1. rhombohedral ordered HgS0.25Te0.75 [R3m, no. 160]: GGA-PBEsol (remark: metallic, and in good metals electrons carry most of the heat; the lattice part leaves out scattering by electrons, so may be too high) softest optical mode frequency at q = 0 (negative if unstable) 16.09 1/cm, average lattice thermal conductivity at room temperature 0.565 W/m-K, lattice thermal conductivity κ_⊥ (normal to c) at room temperature 0.603 W/m-K, orientation-averaged phonon thermal conductivity at room temperature for isotopically pure material 0.566 W/m-K
2. Cs2TlCl3 [Immm]: HSE softest optical mode frequency at q = 0 (negative if unstable) -47.29 1/cm
3. monoclinic ordered Sn0.375Ge0.625Se [Cm, no. 8]: PET-MAD-S 1.6 (machine-learned potential) (remark: doubtful: it relaxed to a cell whose proportions differ from the given one's by over 8%) softest optical mode frequency at q = 0 (negative if unstable) 28.72 1/cm
4. MgAl2O4 [Cmcm]: GGA-PBEsol softest optical mode frequency at q = 0 (negative if unstable) 112.1 1/cm, mean high-frequency relative permittivity 3.330, directionally averaged long-wavelength refractive index 1.825 [experiment: MgAl2O4 (Fd-3m): electronic permittivity = 3 (square of refractive index), refractive index = 1.714 (at 589 nm)]